* α-B₆O: LAK theoretical Eg 2.28 eV
* HfSSe [P3m1], sheet, 4 layers: PBE+D3(BJ) cleavage energy 0.44 J m⁻²
* ideal β-cristobalite BeF₂: HSE06 theoretical Eg (direct) 9.92 eV
* chalcopyrite InAgTe₂: HSE06 theoretical Eg (direct) 0.95 eV [expt.: smallest direct gap = 1.12 eV (300 K, absorption)]
* B1 BaS: GGA-PBE isotropic shear modulus μ (Hill approximation) 24.49 GPa, E_VRH 61.48 GPa, single-crystal elastic constant C11 90.44 GPa, single-crystal elastic constant C12 17.62 GPa, single-crystal elastic constant C44 18.68 GPa, maximum zone-centre phonon frequency ω_max of the modelled cell 171.2 cm^-1
* ZrSiC2 [R3m]: GGA-PBEsol (remark: without LO-TO splitting) maximum zone-center phonon frequency (no LO-TO splitting) 765 cm^-1
* ordered Cd₀.₂₅Mg₀.₂₅Zn₀.₅O [Amm2]: GGA-PBEsol (remark: doubtful) static εr 9.7
* Ir₃Re [Pm3̄m]: GGA-PBE calculated density 21.79 g/cm3, formation energy ΔEcp relative to the most competing phases 46 meV/atom, E_coh 7.56 eV atom⁻¹, N(EF) 1.00 per eV per atom
* WTaCN [P3m1]: PET-OMat-S (machine-learned potential) mean atomic volume 10.9 Å³/atom
* NiYH₃ [Pm3̄m]: r²SCAN mean atomic volume 8.6 Å³/atom
* LuAgO2 [P63/mmc]: r²SCAN formation energy per atom -2.47 eV atom⁻¹
* SrCsAsO₄ [P2₁/m]: r²SCAN formation energy per atom -2.25 eV atom⁻¹
* BeReHfB [Amm2]: r²SCAN ρph(300 K) along the best-conducting direction (r2SCAN) 22.11 μΩ-cm, maximum-to-minimum directional resistivity ratio from the r²SCAN functional 2.39, phonon contribution to the resistivity at 77 K (Ziman formula, r2SCAN meta-GGA) 3.44 μΩ-cm, phonon-limited temperature coefficient of resistivity α (300 K) 0.42 % per K, r2SCAN Drude scattering time τ at 300 K 38.6 fs, Drude plasma frequency calculated with r2SCAN 2.12 eV
* 3C-SiC, +2.4% uniaxial strain along [110], other dimensions held: GGA-PBE mh* (harmonic average over directions) 0.491 m_e, elastic strain energy 9.029 meV/atom, uniaxial normal stress (compression negative) 11.26 GPa [expt.: unstrained SiC (3C, F-43m): hole mass = 0.45 m_e]
* Ca5Si2N6 [C2/m]: r²SCAN magnetization M 0.00 μB/atom
* RhAg₂LiF₆ [R3̄]: r²SCAN magnetization M 0.00 μB/atom
* ordered Sr₀.₅Ba₀.₅ZrO₃ [Pmm2]: PW91 (remark: doubtful: it includes the strain energy of another functional's geometry) formation energy per atom -3.41 eV atom⁻¹
* BiRbSe₂ [R3̄m]: r2SCAN+rVV10 min. optical phonon freq. 52 cm^-1, maximum zone-center phonon frequency with LO-TO splitting 182 cm^-1, summed width of the hyperbolic frequency windows 77 cm^-1
* CeFe2Si2 [I4/mmm]: r²SCAN calculated density 6.22 g/cm3, E_coh 5.04 eV atom⁻¹, N(EF) 0.53 per eV per atom
* Ga₂Li [Fm3̄m]: r²SCAN elastic-constant Debye temperature TD 157.3 K
* Y₃CI₄ [P2₁/m]: r2SCAN+rVV10 formation energy per atom -1.32 eV atom⁻¹
* TaKO₃ [Pm3̄m], -1.6% biaxial strain in the (001) plane: PBE0@PBE theoretical Eg 4.62 eV [expt.: unstrained TaKO3 (perovskite, Pm-3m): band gap = 3.5 eV (approximate)]
* FeF₃ [R32]: r2SCAN+U mean atomic volume 12.0 Å³/atom [expt.: FeF3 (R-3c): volume = 12.98 Å³/atom (diffraction)]
* CoNaRb₂H₆ [Fm3̄m]: GGA-PBE calculated density 3.11 g/cm3, formation energy ΔEcp relative to the most competing phases -76 meV/atom, E_coh 2.31 eV atom⁻¹